CoHfRuZr (F4̄3m) by r2SCAN => calculated band gap 0.00 eV
Hf₂S₇Sr₃ (I4/mmm) by r2SCAN => calculated band gap 0.86 eV
molybdenum diphosphide (MoP₂) (Cmc2₁), -1% uniaxial strain along [100] by r²SCAN-L => calculated band gap 0.00 eV [lab value: unstrained MoP2 (orthorhombic Cmc21): band gap = 0 eV (metallic, no gap)]
alpha-sodium tetrathioantimonate by vdW-DF3-opt2 => calculated band gap 1.76 eV
LiO₈Ta₃ (C2/c) by evGW0 => calculated band gap 5.57 eV
chalcopyrite cadmium germanium diarsenide (I4̄2d) by r²SCAN+rVV10 => calculated band gap 0.16 eV [lab value: band gap = 0.53 eV (0 K)]
C₉H₇FO (P1̄) by HSE06 => calculated band gap 4.28 eV
Ba₂O₃Pu (Cmc2₁) by HSE06 => calculated band gap 1.01 eV
β-uranium disilicide, +1% biaxial strain in the (10-10) plane by MS-B86bl => calculated band gap 0.00 eV
Ba₃Ir₂KNbO₁₂ (R3m) by HSE06 => calculated band gap 1.82 eV
TiCuAgF8 (P3m1) by PBEsol => calculated band gap 0.00 eV
O₆RuSr₂Tl (Fm3̄m) by HSE12s (remark: not the ground state) => calculated band gap 2.36 eV
CsTe₂Ti (C2/c) by BEEF-vdW => calculated band gap 0.45 eV
Ti6AgAu (F4132), 2 + 2 superlattice by PBEsol => calculated band gap 0.00 eV
AsBaNa (F4̄3m), on the lattice of NaBaSb by PBEsol+D3(BJ) => calculated band gap 0.74 eV
Ba2GeO4 (I4/mmm) by r²SCAN0 => calculated band gap 5.53 eV
Cl₈Fe₂FrNa (C2/m) by HSE06 => calculated band gap 3.63 eV
Ga3AlN4 (R-3m) by HSE03 => calculated band gap 2.39 eV [lab value: Al0.25Ga0.75N (alloy, amorphous): optical gap = 4.1 eV (film, from transmission cutoff near 300 nm, UV-visible transmission)]
Ag₄Cu (P4/nmm) by r2SCAN => calculated band gap 0.00 eV
C₆Fe₂La₃ (P2₁/m) by r2SCAN => calculated band gap 0.00 eV
CoNi (R-3m) by PBEsol => calculated band gap 0.00 eV
Ba2Cu2O3 (C2/m) by r²SCANh => calculated band gap 3.13 eV
K₆MgO₂₄P₆Ta₂ (R3̄) by HSE06 => calculated band gap 5.32 eV
Br₇SV₃ (Cm) by HSE06 => calculated band gap 2.10 eV
O₈PRbSb₂ (C2/c) by HSE06 => calculated band gap 4.32 eV
CdFH₂InO₃ (Cm) by HSE06 => calculated band gap 2.77 eV
Cr₃GaSe₆ (P3m1) by HSE06 => calculated band gap 0.00 eV
Al₂CuHf₂Ni₃ (P3m1), at 3 GPa by HSE06 => calculated band gap 0.00 eV
Ac₂K₃NpS₆ (C2/m) by r²SCAN+rVV10 => calculated band gap 1.43 eV
arcanite (sulfate of potash) by HSE06 => calculated band gap 7.37 eV
C₃H₉Al₃NO₁₄P₃ (Cc) by HSE06 => calculated band gap 6.62 eV
Mg2Cd3S3Se2 (Imm2) by PBEsol0 => calculated band gap 2.90 eV